Measured properties

formula, source, electronic permittivity
Cu2ZnSnS0.92Se3.08 (I-4), lab-measured, 7.4